Calculations on InAl<sub>2</sub>PAs<sub>2</sub> (No. 156) with r2SCAN yield a lowest optical phonon at the zone centre (negative if imaginary) of 53.23 cm⁻¹, a mean linear thermal expansion coefficient at 300 K of 4.205 10⁻⁶/K, a thermal expansion coefficient across the c axis at 300 K of 4.176 10⁻⁶/K, a thermal expansion coefficient along the c axis at 300 K of 4.263 10⁻⁶/K, a mean Grüneisen parameter at 300 K of 0.595 and a heat capacity at constant pressure at 300 K of 133.56 J/(mol K).
With PET-OMAD-S (machine-learned potential), we obtain for MgSiN<sub>2</sub> (No. 156) a lowest optical phonon at the zone centre (negative if imaginary) of 189.5 cm⁻¹, a mean linear thermal expansion coefficient at 300 K of 4.225 10⁻⁶/K, a thermal expansion coefficient across the c axis at 300 K of 3.601 10⁻⁶/K, a thermal expansion coefficient along the c axis at 300 K of 5.473 10⁻⁶/K, a mean Grüneisen parameter at 300 K of 0.817 and a heat capacity at constant pressure at 300 K of 63.96 J/(mol K). In the lab, MgSiN2 (Pna21) shows a linear thermal expansion coefficient of 3.82 10⁻⁶/K (polycrystal, 300 K), a linear thermal expansion coefficient of 4 10⁻⁶/K (along c, 300 K, neutron powder diffraction) and a heat capacity of 61.72 J/(mol K) (polycrystal, 300 K, adiabatic calorimetry).
With r2SCAN, we obtain for MnFe (No. 187) a lowest optical phonon at the zone centre (negative if imaginary) of 200.8 cm⁻¹, a mean linear thermal expansion coefficient at 300 K of 7.887 10⁻⁶/K, a thermal expansion coefficient across the c axis at 300 K of 5.692 10⁻⁶/K, a thermal expansion coefficient along the c axis at 300 K of 12.28 10⁻⁶/K, a mean Grüneisen parameter at 300 K of 1.972 and a heat capacity at constant pressure at 300 K of 46.98 J/(mol K).
With PBEsol, we obtain for GeSiS4 (I-4) a lowest optical phonon at the zone centre (negative if imaginary) of 103.0 cm⁻¹, a mean electronic relative permittivity of 5.867, a mean Grüneisen parameter at 300 K of 0.521, a heat capacity at constant pressure at 300 K of 128.22 J/(mol K), an entropy at 298.15 K of 159.66 J/(mol K) and a long-wavelength refractive index (mean over directions) of 2.422.
Calculations on Sc<sub>5</sub>YN<sub>6</sub> (No. 164) with PET-OMAD-S (machine-learned potential) yield a lowest optical phonon at the zone centre (negative if imaginary) of 103.3 cm⁻¹, a mean linear thermal expansion coefficient at 300 K of 8.352 10⁻⁶/K, a mean Grüneisen parameter at 300 K of 1.778, a heat capacity at constant pressure at 300 K of 234.1 J/(mol K) and an entropy at 298.15 K of 203.4 J/(mol K).
Calculations on Be<sub>2</sub>Si<sub>2</sub>P<sub>3</sub>As (No. 5) with PBEsol yield a lowest optical phonon at the zone centre (negative if imaginary) of 152.6 cm⁻¹, a mean linear thermal expansion coefficient at 300 K of 4.166 10⁻⁶/K, a mean Grüneisen parameter at 300 K of 0.629, a heat capacity at constant pressure at 300 K of 153.68 J/(mol K) and an entropy at 298.15 K of 146.24 J/(mol K).
With PBEsol, we obtain for SrMoO<sub>4</sub> (No. 63) a lowest optical phonon at the zone centre (negative if imaginary) of 32.76 cm⁻¹, a mean linear thermal expansion coefficient at 300 K of 14.04 10⁻⁶/K, a mean Grüneisen parameter at 300 K of 1.009, a heat capacity at constant pressure at 300 K of 117.18 J/(mol K) and an entropy at 298.15 K of 147.54 J/(mol K). Experimentally, SrMoO4 (I41/a) has a linear thermal expansion coefficient of 11.5 10⁻⁶/K (powder, 298 to 1273 K, high-temperature X-ray diffraction), a Grüneisen parameter of 1.034 (Hill average from single-crystal elastic constants, ultrasonic pulse) and a heat capacity of 116.2 J/(mol K) (300 K). Experimentally, SrMoO4 (tetragonal, I41/a) has a standard entropy of 128.9 J/(mol K) (298 K).
With PBEsol, we obtain for Ca<sub>2</sub>PtPd (No. 225) a lowest optical phonon at the zone centre (negative if imaginary) of 70.91 cm⁻¹, a mean linear thermal expansion coefficient at 300 K of 16.35 10⁻⁶/K, a mean Grüneisen parameter at 300 K of 1.825, a heat capacity at constant pressure at 300 K of 99.28 J/(mol K) and an entropy at 298.15 K of 168.40 J/(mol K).
Calculations on InAl2P2Bi (Cm) with r2SCAN yield a lowest optical phonon at the zone centre (negative if imaginary) of 58.07 cm⁻¹, a mean linear thermal expansion coefficient at 300 K of 4.275 10⁻⁶/K, a mean Grüneisen parameter at 300 K of 0.585, a heat capacity at constant pressure at 300 K of 133.08 J/(mol K) and an entropy at 298.15 K of 181.08 J/(mol K).
Calculations on SrMg<sub>2</sub>Bi<sub>2</sub> (No. 164) with PET-OMAD-S (machine-learned potential) yield a lowest optical phonon at the zone centre (negative if imaginary) of 54.60 cm⁻¹, a mean linear thermal expansion coefficient at 300 K of 20.05 10⁻⁶/K, a thermal expansion coefficient across the c axis at 300 K of 11.27 10⁻⁶/K, a thermal expansion coefficient along the c axis at 300 K of 37.60 10⁻⁶/K, a mean Grüneisen parameter at 300 K of 1.744 and a heat capacity at constant pressure at 300 K of 123.90 J/(mol K).
With PET-OMAD-S (machine-learned potential), we obtain for RuPtZr2Si2 (Pmn21) a lowest optical phonon at the zone centre (negative if imaginary) of 96.17 cm⁻¹, a mean linear thermal expansion coefficient at 300 K of 8.002 10⁻⁶/K, a mean Grüneisen parameter at 300 K of 1.827, a heat capacity at constant pressure at 300 K of 137.16 J/(mol K) and an entropy at 298.15 K of 172.80 J/(mol K).
With PET-OMAD-S (machine-learned potential), we obtain for K<sub>4</sub>CdP<sub>2</sub> (No. 166) a lowest optical phonon at the zone centre (negative if imaginary) of 47.43 cm⁻¹, a mean linear thermal expansion coefficient at 300 K of 31.31 10⁻⁶/K, a thermal expansion coefficient across the c axis at 300 K of 33.32 10⁻⁶/K, a thermal expansion coefficient along the c axis at 300 K of 27.31 10⁻⁶/K, a mean Grüneisen parameter at 300 K of 1.351 and a heat capacity at constant pressure at 300 K of 174.65 J/(mol K).
Calculations on RhAl<sub>3</sub> (No. 63) with PBEsol yield a lowest optical phonon at the zone centre (negative if imaginary) of 126.3 cm⁻¹, a mean linear thermal expansion coefficient at 300 K of 12.84 10⁻⁶/K, a mean Grüneisen parameter at 300 K of 2.043, a heat capacity at constant pressure at 300 K of 92.48 J/(mol K) and an entropy at 298.15 K of 105.44 J/(mol K).
With PBEsol, we obtain for CaBe<sub>2</sub>As<sub>2</sub> (No. 164) a lowest optical phonon at the zone centre (negative if imaginary) of 84.45 cm⁻¹, a mean linear thermal expansion coefficient at 300 K of 11.13 10⁻⁶/K, a thermal expansion coefficient across the c axis at 300 K of 9.996 10⁻⁶/K, a thermal expansion coefficient along the c axis at 300 K of 13.39 10⁻⁶/K, a mean Grüneisen parameter at 300 K of 1.219 and a heat capacity at constant pressure at 300 K of 108.10 J/(mol K).
Calculations on SnSiO<sub>4</sub> (No. 65) with PBEsol yield a lowest optical phonon at the zone centre (negative if imaginary) of 134.1 cm⁻¹, a mean linear thermal expansion coefficient at 300 K of 4.322 10⁻⁶/K, a mean Grüneisen parameter at 300 K of 1.092, a heat capacity at constant pressure at 300 K of 102.60 J/(mol K) and an entropy at 298.15 K of 85.38 J/(mol K).
Calculations on MgSnSe2 (R-3m) with PBEsol yield a lowest optical phonon at the zone centre (negative if imaginary) of 69.22 cm⁻¹, a mean linear thermal expansion coefficient at 300 K of 18.60 10⁻⁶/K, a thermal expansion coefficient across the c axis at 300 K of 16.84 10⁻⁶/K, a thermal expansion coefficient along the c axis at 300 K of 22.13 10⁻⁶/K, a mean Grüneisen parameter at 300 K of 1.983 and a heat capacity at constant pressure at 300 K of 99.72 J/(mol K).
With r2SCAN, we obtain for TiSi4C5 (I-4m2) a lowest optical phonon at the zone centre (negative if imaginary) of 160.3 cm⁻¹, a mean linear thermal expansion coefficient at 300 K of 2.017 10⁻⁶/K, a mean Grüneisen parameter at 300 K of 0.580, a heat capacity at constant pressure at 300 K of 145.0 J/(mol K) and an entropy at 298.15 K of 105.2 J/(mol K).
Calculations on GaAl<sub>3</sub>P<sub>3</sub>As (No. 6) with PET-OMAD-S (machine-learned potential) yield a lowest optical phonon at the zone centre (negative if imaginary) of 72.10 cm⁻¹, a mean linear thermal expansion coefficient at 300 K of 3.732 10⁻⁶/K, a mean Grüneisen parameter at 300 K of 0.513, a heat capacity at constant pressure at 300 K of 171.60 J/(mol K) and an entropy at 298.15 K of 194.72 J/(mol K).
With r2SCAN, we obtain for half-Heusler NbIrSn a lowest optical phonon at the zone centre (negative if imaginary) of 189.4 cm⁻¹, a mean linear thermal expansion coefficient at 300 K of 5.764 10⁻⁶/K, a mean Grüneisen parameter at 300 K of 1.663, a heat capacity at constant pressure at 300 K of 71.19 J/(mol K) and an entropy at 298.15 K of 97.77 J/(mol K).
Calculations on CuNbAl<sub>2</sub> (No. 123) with PBEsol yield a lowest optical phonon at the zone centre (negative if imaginary) of 143.2 cm⁻¹, a mean linear thermal expansion coefficient at 300 K of 9.546 10⁻⁶/K, a mean Grüneisen parameter at 300 K of 1.643, a heat capacity at constant pressure at 300 K of 91.40 J/(mol K) and an entropy at 298.15 K of 104.60 J/(mol K).
Calculations on NbAu (No. 67) with PBEsol yield a lowest optical phonon at the zone centre (negative if imaginary) of 43.19 cm⁻¹, a mean linear thermal expansion coefficient at 300 K of 9.532 10⁻⁶/K, a mean Grüneisen parameter at 300 K of 2.241, a heat capacity at constant pressure at 300 K of 49.68 J/(mol K) and an entropy at 298.15 K of 77.56 J/(mol K).
With PBEsol, we obtain for ScInN<sub>2</sub> (No. 65) a lowest optical phonon at the zone centre (negative if imaginary) of 107.9 cm⁻¹, a mean linear thermal expansion coefficient at 300 K of 9.456 10⁻⁶/K, a mean Grüneisen parameter at 300 K of 1.952, a heat capacity at constant pressure at 300 K of 82.40 J/(mol K) and an entropy at 298.15 K of 82.20 J/(mol K).
With PBEsol, we obtain for TaMoCuPt (Pmmm) a lowest optical phonon at the zone centre (negative if imaginary) of 111.9 cm⁻¹, a mean linear thermal expansion coefficient at 300 K of 8.068 10⁻⁶/K, a mean Grüneisen parameter at 300 K of 2.153, a heat capacity at constant pressure at 300 K of 99.36 J/(mol K) and an entropy at 298.15 K of 145.28 J/(mol K).
With r2SCAN, we obtain for CaB<sub>2</sub>C<sub>2</sub> (No. 140) a lowest optical phonon at the zone centre (negative if imaginary) of 210.5 cm⁻¹, a mean linear thermal expansion coefficient at 300 K of 6.539 10⁻⁶/K, a mean Grüneisen parameter at 300 K of 1.031, a heat capacity at constant pressure at 300 K of 68.30 J/(mol K) and an entropy at 298.15 K of 53.45 J/(mol K).